DFT results

Crystal	Symmetry	Case	Method	Remark	Result	lab value
CsSbSe2	Cm	-	r²SCAN with spin-orbit coupling	-	share of the conduction edge's spins on one axis in r2SCAN 86 %; spin splitting at the conduction edge in r2SCAN 8 meV; share of the valence edge's spins on one axis in r2SCAN 98 %; spin splitting at the valence edge in r2SCAN 5 meV; Rashba coefficient of the conduction edge in r2SCAN 0.39 eV Å	-
MgAl₂Te₄	#166	-	r²SCAN+rVV10	-	holes' distance to the next band at their edge 0.18 eV; electrons' least distance to the next band, among the states near their edge 0.17 eV; holes' least distance to the next band, among the states near their edge 0.00 eV; complexity factor of the electrons 8.4	-
K₂SeO₃	#147	-	r²SCAN, of the electrons alone, at long wavelengths	-	refractive index 1.584; birefringence 0.059	-
Al₂SbP	#156	-	DFT-PBEsol	-	shear modulus (Hill average) 34.00 GPa; Young's modulus (Hill average) 86.95 GPa; elastic constant C11 114.9 GPa; elastic constant C12 44.06 GPa; elastic constant C13 33.74 GPa	-
Ru₃Rh	#187	-	DFT (LDA)	doubtful: it includes the strain energy of another functional's geometry	energy of formation 0.00 eV/atom	-
ScRh₄PtP	#123	-	DFT-r2SCAN	-	width of the hyperbolic range of photon energy 0.00 eV; chroma C* 6; lightness L* 76; redness a* 1; yellowness b* -6; least plasma energy over polarisations 4.67 eV	-
YbAu	#221	-	r²SCAN+rVV10	-	density 13.91 g/cm³; energy above competing phases 10 meV/atom; cohesive energy 3.95 eV/atom; states at Fermi level 0.99 per eV per atom	-
CaLuRuH6	F-43m	-	DFT-r2SCAN	-	volume 9.6 Å³/atom	-
Ca₄MgRh₆Sb₆	#229	-	DFT-r2SCAN	-	net moment 0.00 μB/atom	-
MgFeTi2O6	R3	-	DFT-PBE	-	energy of formation -2.56 eV/atom	-
RbIrS₂	#166	-	DFT-HSE06	-	calculated least direct gap 2.48 eV	-
GaCrV₂O₆	#146	start: r²SCAN	spin-polarised G₀W₀@r²SCAN (with PBEsol+U's spin-orbit coupling added)	-	splitting of the conduction edge between the spins by G0W0 from r2SCAN with spin-orbit coupling 1.34 eV; margin from the conduction edge up to the lowest empty d level by G0W0 from r2SCAN with spin-orbit coupling 0.00 eV	-
GaAl₂PSb₂	#156	-	DFT-PBEsol	doubtful: the gap is so narrow that the bands may be crossed or inverted	calculated band gap 0.08 eV	-
ZnI₂	#122	-	r²SCAN+rVV10	-	net moment 0.00 μB/atom	-
ThCoGe	#62	-	DFT-r2SCAN	-	net moment 0.32 μB/atom	-
anti-CdCl2-type Cs₂O	-	at 1.5 GPa	HSE06@PBE	-	calculated smallest direct gap 3.651 eV	Cs2O (R-3m) at ambient pressure: smallest direct gap = 2.2 eV (powder, 4.2 K, optical absorption)
TaSi	#194	at 1.5 GPa	DFT (LDA)	-	lowest optical phonon at the zone centre (negative if imaginary) 64.30 cm⁻¹	-
delafossite CuGaO2	R-3m	-	GW (G₀W₀@PBE)	-	calculated band gap 2.13 eV	band gap = 2.55 eV (powder, optical absorption)
NpHfC2	Fm-3m	-	r²SCAN+rVV10	-	density 14.63 g/cm³; energy above competing phases 863 meV/atom; cohesive energy 6.57 eV/atom; states at Fermi level 0.54 per eV per atom	-
Ba₂Au₃Ge₅	#115	-	a learned potential, Reuss's bound at 300 K, on a structure that the potential relaxed and DFT didn't	-	Reuss bulk modulus at 300 K by a learned potential 73.8 GPa	-
K₂Mn₃SnAs₄	#8	-	r²SCAN+rVV10	-	largest atomic moment 3.97 μB; magnetisation 0.00 T; lead of parallel spins over the best other order -350 meV per magnetic atom	-
LaB₂C₄	#9	-	DFT-PBEsol	-	density 4.18 g/cm³; states at Fermi level 0.14 per eV per atom	-
CsRb₄SbTe	#123	-	DFT-HSE06	-	calculated least direct gap 1.13 eV	-
YSbTe	#129	-	DFT-r2SCAN	-	net moment 0.00 μB/atom	-